compound	cell volume V (measured)
Ca4SiN4 (P21/c, Z = 4, 293 K, diffraction)	541.9 Å³, or 15.05 Å³ per atom
Cr3B7O13I (cubic boracite, F-43c, 192 atoms per cell, X-ray diffraction)	1822 Å³, or 9.49 Å³ per atom
GdV6Sn6 (P6/mmm, Z = 1, single crystal, single-crystal X-ray diffraction)	244.7 Å³, or 18.82 Å³ per atom
Pb2B2S5 (P41212, 72 atoms per cell, single crystal, X-ray diffraction)	1434 Å³, or 19.92 Å³ per atom
YbRhIn (Pnma, Z = 4, X-ray diffraction)	243.6 Å³, or 20.30 Å³ per atom
BaMgSi (anti-PbFCl type, P4/nmm, Z = 2)	167.3 Å³, or 27.88 Å³ per atom
Ti (α (hcp), P63/mmc, 2 atoms per cell, XRD)	35.28 Å³, or 17.64 Å³ per atom
CaAg (Cmcm, 8 atoms per cell, diffraction)	216.4 Å³, or 27.05 Å³ per atom
NaAg3S2 (Fd-3m, Z = 16, diffraction)	1887 Å³, or 19.66 Å³ per atom
C3H12O2N12 (P-1, Z = 2, 173 K, diffraction)	524 Å³, or 9.03 Å³ per atom
CaZrO3 (Pm-3m, Z = 1, diffraction)	63.52 Å³, or 12.70 Å³ per atom
NaCo2As3O10 (P-1, 32 atoms per cell, 298 K, diffraction)	398.2 Å³, or 12.44 Å³ per atom